Calculations on InCrFCl2 (space group P4/mmm, no. 123) (spin-parallel state) with GGA-PBEsol yield a lattice parameter along the a axis of 5.021 Å, a lattice parameter c of 3.962 Å, a D_calc of 4.268 g/cc and a mean NN distance of 2.436 Å.
With GGA-PBEsol, we obtain for M'-type GdTaO4 ((001) plane strained biaxially by -1%) a lattice parameter along the a axis of 5.097 Å, a b of 5.419 Å, a lattice parameter c of 5.369 Å, a D_calc of 9.070 g/cc, a mean NN distance of 1.978 Å and a d_min(Gd–first shell) of 2.313 Å. Experimentally, GdTaO4 (P2/c) has a = 5.17 Å (on the paper's own axes).
Calculations on Re4Si7 (space group Cm, no. 8) with vdW-DF-cx yield a lattice parameter along the a axis of 23.154 Å, a b of 3.143 Å, a lattice parameter c of 8.307 Å and a lattice parameter β of 92.74 deg.
With r²SCAN, we obtain for SbNiCl6 (space group R-3) (at 3 GPa) a lattice parameter along the a axis of 5.983 Å, a lattice parameter c of 16.68 Å, a D_calc of 3.787 g/cc, a mean NN distance of 2.378 Å and a ⟨d⟩ from the Cl site to its 2 NNs of 2.435 Å.
Calculations on Cl_S in Y2S2Se (space group Immm, no. 71) (sublattice concentration 1/14) with r²SCAN yield a lattice parameter along the a axis of 4.026 Å, a b of 5.379 Å, a lattice parameter c of 12.74 Å, a doped-site bond distance d_avg, averaged over the 4 nearest neighbours of 2.872 Å and a relative change in mean atomic volume of -0.272 %.
With r²SCAN, we obtain for Cd_Mg in MgHfBi (space group I4/mmm, no. 139) (Cd doping level: 25%) a lattice parameter along the a axis of 4.424 Å, a lattice parameter c of 14.96 Å, a doped-site bond distance d_avg, averaged over the 9 nearest neighbours of 3.108 Å and a relative change in mean atomic volume of 0.974 %.
Calculations on In3Al4As4Bi3 (space group R3m, no. 160) with r²SCAN yield a lattice parameter along the a axis of 4.341 Å, a lattice parameter c of 74.85 Å, a D_calc of 5.623 g/cc, a mean NN distance of 2.596 Å, a d_min(In–first shell) of 2.649 Å and a longest In–neighbour distance in the first coordination sphere of 2.921 Å.
Calculations on Mg substituting for Li (site 2 of 2) in Li2CaPbCl6 (space group R3) (1 in 8) with r²SCAN yield a lattice parameter along the a axis of 6.817 Å, a lattice parameter c of 18.14 Å, a doped-site bond distance d_avg, averaged over the 6 nearest neighbours of 2.518 Å and a relative change in mean atomic volume of 0.841 %.